DFT results

| formula | space group | case | functional | result | measured |
|---|---|---|---|---|---|
| Tl-doped Ge with a doping level of 10^17.7 cm⁻³ and a growth temperature of 400 °C | - | - | VASP (PBEsol with hybrid band edges) | supersaturation (μ − μ_sat) 0.635 eV | - |
| rhombohedral MoSiC2 | R3m, No. 160 | - | PET-MAD-S 1.6 (machine-learned potential) | lowest optical phonon frequency at Γ (imaginary shown as negative) 175.4 cm^-1 | - |
| rhombohedral NaNCO | R3m, No. 160 | biaxially strained by +1% in the (11-20) plane | vdW-DF | V/N 15.0 Å³ per atom | unstrained NaNCO (R3m): volume 13.93 Å³/atom (diffraction) |
| rocksalt tin telluride | Fm-3m, No. 225 | - | rev-vdW-DF2 | density 6.31 g/cm^3; decomposition energy ΔE_d (compound minus competing phases) -62 meV per atom; electronic DOS g(E_F) 0.00 per eV per atom | density 6.5 g/cm³ |
| orthorhombic SrHfF6 | Cmme, No. 67 | - | r2SCAN | ε_∞ (r2SCAN) 2.35 | - |
| monoclinic Sr3Mn2O5(OH)2 | C2, No. 5 | - | r²SCAN+U+rVV10 | enthalpy of formation -2.39 eV per atom | - |
| tetragonal LuHfIr | P4/nmm, No. 129 | - | PBE | density 13.30 g/cm^3; cohesive energy (E_coh) 6.65 eV per atom; electronic DOS g(E_F) 1.14 per eV per atom | - |
| monoclinic LiAlF4 (lithium tetrafluoroaluminate) | P21/c, No. 14 | - | r2SCAN | enthalpy of formation -3.64 eV per atom | - |
| cubic Ru3Al | Fm-3m, No. 225 | - | vdW-DF-C09 | theoretical band gap E_g 0.00 eV | - |
| trigonal CsSc3Bi2Te2 | P3m1, No. 156 | - | PBEsol | density 6.47 g/cm^3; electronic DOS g(E_F) 0.19 per eV per atom | - |
| ScRu2Si2 | P4/nmm | - | r2SCAN | enthalpy of formation -0.73 eV per atom | - |
| CuAgI2 | P-4m2 | - | PBE | Hill shear modulus 9.20 GPa; VRH Young's modulus 25.15 GPa; Hill-averaged Poisson ratio 0.367; aggregate compressional wave velocity V_P 2.831 km s⁻¹; polycrystalline transverse sound velocity 1.298 km s⁻¹; θ_D from elastic constants 136.7 K | - |